First-principles data

With r2SCAN, we obtain for Pd<sub>2</sub>Pt<sub>3</sub>Ga (C2/m) an orbital-resolved DOS at E<sub>F</sub> for Pd 4d (eV⁻¹ per Pd atom) of 1.16, an orbital-resolved DOS at E<sub>F</sub> for Pt 5d (eV⁻¹ per Pt atom) of 1.00, an orbital-resolved DOS at E<sub>F</sub> for Ga 4s (eV⁻¹ per Ga atom) of 0.087 and an orbital-resolved DOS at E<sub>F</sub> for Ga 4p (eV⁻¹ per Ga atom) of 0.13.

Calculations on TaCoIrPt (Pmmm) with r2SCAN+SOC yield a Ta orbital moment for magnetization along the b axis of -0.001 μB and a Co orbital moment for magnetization along the b axis of 0.077 μB.

Calculations on CdHg<sub>3</sub>ZnTe<sub>5</sub> (Imm2) (under 2 GPa pressure) with PET-MAD-S 1.6 (machine-learned potential) yield a lowest Γ-point phonon frequency excluding acoustic modes (imaginary reported as negative) of 17.99 1/cm.

Calculations on ordered In<sub>0.25</sub>Al<sub>0.75</sub>Sb (P-43m) with strained cells' stresses (r2SCAN+rVV10) yield a longitudinal modulus M passed to AMSET of 93 GPa.

With r2SCAN+rVV10, we obtain for YPSe4 (P-1) (remark: without LO-TO splitting) a highest phonon wavenumber at q = 0 (without LO–TO splitting) of 472 1/cm.

In experiments on CuFe2O4 (phase not stated), the formation enthalpy is -230.69 kcal/mol, or -1.4291 eV/atom (single crystal, 298 K). Calculations on inverse spinel CuFe2O4 (Imma) with r2SCAN+D4 yield a formation enthalpy of -1.4 eV atom⁻¹.

Experiment gives GeS2 (I-42d) a volume of 22.88 Å³/atom (diffraction). With vdW-DF-cx, we obtain for GeS2 (P63mc) a V/N of 20 Å^3/atom.

With r2SCAN+U+rVV10, we obtain for Cs<sub>2</sub>CoI<sub>4</sub> (Pnma) a conduction-band effective mass of 41.00 m_0.

Experiment gives unstrained SiPd2 (P-62m) a band gap of 0 eV (a metal, no gap). Calculations on SiPd<sub>2</sub> (I4/mmm) (+1.12% [100]/[001] shear strain) with LDA yield a calculated band gap E<sub>g</sub> of 0.0 eV.

With PET-OMAD-S (machine-learned potential), we obtain for Rb2NaRhF6 (Fm-3m) a longitudinal wave velocity of the polycrystalline aggregate of 4.040 km/s, a v<sub>t</sub> (polycrystal) of 2.262 km/s and an elastic-constant Debye temperature T<sub>D</sub> of 302.1 K.

Calculations on amorphous Si<sub>34</sub>C<sub>66</sub> (at.%, 2.610 g/cc) with r2SCAN+rVV10 (remark: a learned potential made the glass; this method failed its lab check; its conductivities tend to be low) yield a κ at 300 K in the Allen-Feldman model of 1.14 W/m-K and a coefficient of thermal diffusivity at 300 K of 0.578 mm²/s.

Calculations on the (10-13) surface of NdPdAs (P63/mmc) with r2SCAN yield a surface energy of 1.1 J m-2.

Calculations on UAu<sub>2</sub>Sn (R-3m) with r2SCAN yield a density of states N(E) averaged over approximately E<sub>F</sub> ± 0.4 eV of 1.028 states/eV per atom and a highest spin magnetic moment among all atomic sites of 2.552 μB.

With r2SCAN, from the Fermi surface, we obtain for Y<sub>5</sub>Ni<sub>2</sub>Bi (I4/mcm) a ⟨ω<sub>p</sub>⟩ of 1.83 eV.

Calculations on CsRbMg2Sb2 (P4mm) with r2SCAN yield a V/N of 36 Å^3/atom.

Calculations on a (010)-oriented FeIr<sub>5</sub> surface (Cm) (8.1 Å thin film) with PBEsol yield a density of states N(E) averaged over approximately E<sub>F</sub> ± 0.2 eV of 1.272 states/eV per atom, a spin polarization around the Fermi energy of -1.88 % and a highest spin magnetic moment among all atomic sites of 2.839 μB.

Calculations on α-quartz-type BeF<sub>2</sub> with r2SCAN yield a 2p orbital population per F atom (occupied states) of 5.6 and a band center ε_2p − E<sub>VBM</sub> of occupied F states of -1.69 eV.

Calculations on Ni<sub>2</sub>FeAl (Fm-3m) with r2SCAN yield an ε<sub>2</sub>^inter(3 eV) of 12 and an ε<sub>2</sub>^inter(5 eV) of 6.2.

With r2SCAN+SOC, we obtain for SrLa<sub>2</sub>SnO<sub>6</sub> (R-3) (-3% [11-20] uniaxial strain) a V/N of 15 Å^3/atom.

With HSE06, we obtain for B<sub>2</sub>CS (I-42d) a calculated band gap E<sub>g</sub> of 2.2 eV.

With r2SCAN+rVV10 with HSE06 band edges, we obtain for the V<sub>3</sub>B<sub>4</sub> (001)/TiO<sub>2</sub> (100) [P4<sub>2</sub>/mnm] interface (remark: this method failed a lab check: a barrier's change between two metals on one substrate) a barrier height Φ<sub>Bn</sub> of 0.48 eV and a barrier height Φ<sub>Bp</sub> of 2.89 eV.

Calculations on Bi<sub>3</sub>O<sub>2</sub>(AsO<sub>4</sub>)<sub>2</sub> (P-1) with r2SCAN shifted to the HSE06 gap yield a calculated absorption threshold measured from the band-gap energy of 0.03 eV, a direct absorption edge (α = 10 μm⁻¹) of 1.22 eV, an optical absorption coefficient for vertical transitions at a wavelength of 589 nm of 17 per μm and an ideal solar cell efficiency η (thickness L = 0.5 μm, direct absorption) of 29.7 %.

Calculations on amorphous Si<sub>0.72</sub>Y<sub>0.28</sub>O<sub>1.594</sub>N<sub>0.177</sub> with r2SCAN with HSE06's shift (remark: a learned potential made the glass) yield a calculated band gap energy by the Tauc method of 5.777 eV and a n (λ = 633 nm) of 1.701.

With r2SCAN, we obtain for Nb<sub>3</sub>Mo<sub>3</sub>Si<sub>2</sub> (R32) a stiffness matrix element C<sub>11</sub> of 389 GPa, a stiffness matrix element C<sub>12</sub> of 142 GPa, a stiffness matrix element C<sub>13</sub> of 151 GPa, a stiffness matrix element C<sub>33</sub> of 374 GPa, a stiffness matrix element C<sub>44</sub> of 133 GPa and a stiffness matrix element C<sub>14</sub> of 15.7 GPa.